Calculations on TmAc3P2N6 [P-3m1, no. 164] with r2SCAN meta-GGA (remark: 4f levels left out) yield an energy above hull of 0.0 meV/atom, a density of 8.45 g/cm³ and a formation energy with spin-orbit coupling of -1.448 eV/atom.
Calculations on La3Co2ScO9 [P-3m1] with r2SCAN+U yield an electrons per atom (filled shells, La 5d) of 1.1, a band centre from the valence band top (filled shells, La 5d) of -2.83 eV, an electrons per atom (filled shells, La 4f) of 0.2, a band centre from the valence band top (filled shells, La 4f) of -1.82 eV, an electrons per atom (filled shells, Co 3d) of 7.1 and a band centre from the valence band top (filled shells, Co 3d) of -2.13 eV.
With Boltzmann equation in r2SCAN, we obtain for gahnite (ZnAl2O4) (temperature: 300) a mean lattice thermal conductivity in r2SCAN at 300 K of 29.2 W/(m K), a lattice thermal conductivity in its worst direction at 300 K by the Boltzmann equation in r2SCAN of 29.19 W/(m K), a ratio of the best direction's lattice thermal conductivity to the worst's at 300 K by the Boltzmann equation in r2SCAN of 1.00, a mean width of the phonons, as a share of their frequency, at 300 K by the Boltzmann equation in r2SCAN of 0.80 % and a share of the lattice thermal conductivity that is tunnelling between modes at 300 K by the Boltzmann equation in r2SCAN of 3.32 %. Experiment gives ZnAl2O4 (Fd-3m) a thermal conductivity of 27.3 W/(m K) (ceramic, 97.0% dense, xenon flash).
Calculations on GaAlV2O6 [R3, no. 146] with r2SCAN+U shifted to the HSE06 gap yield an onset of direct absorption at 1 per μm of 2.94 eV, a calculated onset above band gap of 0.06 eV, an onset of direct absorption at 10 per μm of 3.27 eV, a direct absorption at 589 nm of 0.00 per μm and an efficiency of an ideal solar cell 0.5 μm thick by direct absorption of 5.0 %.
With r2SCAN meta-GGA, we obtain for Sr2LaNbO6 [C2/m, no. 12] a volume of 15.2 Å³ per atom.
Calculations on delafossite CuScO2 [R-3m, no. 166] with r2SCAN meta-GGA yield a volume of 12.7 Å³ per atom. Experimentally, it has a volume of 12.75 Å³/atom (diffraction).
With r2SCAN+U, we obtain for Ta2V4O9 [R-3, no. 148] a volume of 10.9 Å³ per atom.
Calculations on CaLa9Y2 [P4/mmm, no. 123] with r2SCAN meta-GGA yield a shear modulus of 19.4 GPa, a Young's modulus of 46.2 GPa, a Poisson ratio of 0.19, a density of 5.28 g/cm³, a hydrostatic bulk modulus of 25.2 GPa and a universal anisotropy index of 0.76.